Computed values

hybrid DFT (HSE06) gives monoclinic Sr3GaAlAs4 in C2 a calculated bandgap energy of 1.6 eV.
DFT (r2SCAN) gives hexagonal LuCrC2 in P63/mmc a largest local moment of 1.42 μB, a saturation magnetic polarisation J_s of 0.00 T, a magnitude of the spin polarization at the Fermi level of 0.0 % and a lowest energy among non-FM spin configurations, referenced to FM of -90 meV per magnetic atom.
DFT (PBE) gives the (101) surface plane of L10 CuAu a work function of 5.0 eV.
r2SCAN+rVV10 gives rhombohedral SnSb2Te3I2 in R-3m a volume per atom of 36 Å³ per atom.
hybrid DFT (HSE06) gives alpha-B2O3 in P3121 a formation energy of -2.5 eV/atom. Measurements on it find a formation enthalpy of -1273.5 kJ/mol (hexagonal, 298 K).
DFT (PBE) gives trigonal Ba2Ru in P-3m1 a largest local moment of 0.31 μB, a saturation magnetic polarisation J_s of 0.00 T, a magnitude of the spin polarization at the Fermi level of 0.0 % and a lowest energy among non-FM spin configurations, referenced to FM of -1 meV per magnetic atom.
r2SCAN+rVV10 gives tetragonal Cs2SnI4Br2 in I4/mmm a magnetic moment per atom of 0.0 Bohr magnetons per atom.
HSE06@PBE gives cubic RbH (rubidium hydride) in Fm-3m (on the lattice of KH) a calculated lowest direct band-gap energy E_dir of 3.677 eV.
DFT (r2SCAN) gives rhombohedral Mn2Ni4AlSi in R-3m a largest local moment of 3.59 μB, a saturation magnetic polarisation J_s of 1.12 T, a magnitude of the spin polarization at the Fermi level of 37 % and a lowest energy among non-FM spin configurations, referenced to FM of 87 meV per magnetic atom.
DFT (r2SCAN) predicts that monoclinic HfTiO4 (hafnium titanate) in P2/c has a D_calc of 7.26 g/cm3, an E_compound − E_competing phases of 19 meV/atom and a cohesive energy E_c of 7.28 eV/atom. Experimentally, HfTiO4 (Pbcn) has a density of 7.21 g/cm³.
DFT (r2SCAN) gives Zr3HgN in Pm-3m a calculated bandgap energy of 0.0 eV.
DFT (LDA) predicts that trigonal Cd2SSe in P3m1 has a formation energy of -0.6 eV/atom.
AM05 predicts that cubic ZrGa2Al in Fm-3m has a D(E) averaged from about 0.2 eV below to about 0.2 eV above E_F of 0.901 states/eV per atom and an average Fermi velocity of 4.590 10⁵ m/s.
DFT (r2SCAN) predicts that trigonal Au2Ge5Te6Se2 in P-3m1 has a D_calc of 7.28 g/cm3, a cohesive energy E_c of 3.03 eV/atom and a density of states at the Fermi level of 0.49 per eV per atom.
r2SCAN+U gives triclinic LiMn5O6 in P-1 a formation energy of -2.0 eV/atom.
DFT (r2SCAN) gives tetragonal Na2PdC2 in P4/mmm a formation energy of 0.0 eV/atom.
r2SCAN+rVV10 with independent particles and HSE06's gap, at long wavelengths gives hexagonal MoSi2P2Te2 in P-6m2 a long-wavelength birefringence in the independent-particle approximation of 0.490 and a static refractive index in the independent-particle approximation of 3.47.
r2SCAN+D4 gives rhombohedral GaF3 (gallium fluoride) in R-3 a D_calc of 4.15 g/cm3 and an E_compound − E_competing phases of 90 meV/atom. In the lab, GaF3 (R-3c) shows a density of 4.475 g/cm³.
DFT (r2SCAN) predicts that tetragonal YNiPO in P4/nmm has a D_calc of 5.52 g/cm3, an E_compound − E_competing phases of 18 meV/atom, a cohesive energy E_c of 5.88 eV/atom and a density of states at the Fermi level of 0.31 per eV per atom.
PET-OMAD-S (machine-learned potential) gives tetragonal LaRh2Si2 in I4/mmm a G_VRH of 75.07 GPa, a Hill-averaged Young's modulus of 189.2 GPa, an elastic stiffness constant C11 of 224.2 GPa, an elastic stiffness constant C12 of 113.0 GPa, an elastic stiffness constant C13 of 90.18 GPa and an elastic stiffness constant C33 of 167.4 GPa.
DFT (PBE) gives hexagonal SrTl2 in P63/mmc a D_calc of 8.32 g/cm3, a cohesive energy E_c of 2.22 eV/atom and a density of states at the Fermi level of 0.30 per eV per atom.
DFT (r2SCAN) gives Tm3ScNi8Sn4 in Pmm2 a D_calc of 9.33 g/cm3, an E_compound − E_competing phases of 10 meV/atom and a density of states at the Fermi level of 0.54 per eV per atom.
r2SCAN+D4 predicts that trigonal RhTe (rhodium monotelluride) in P-3m1 has a D_calc of 7.78 g/cm3, an E_compound − E_competing phases of 148 meV/atom and a density of states at the Fermi level of 0.57 per eV per atom.
hybrid DFT (HSE06) predicts that monoclinic lithium zirconate in C2/c has a calculated bandgap energy of 5.5 eV. In the lab, it shows a smallest direct gap of 5.5 eV (powder, UV-vis diffuse reflectance).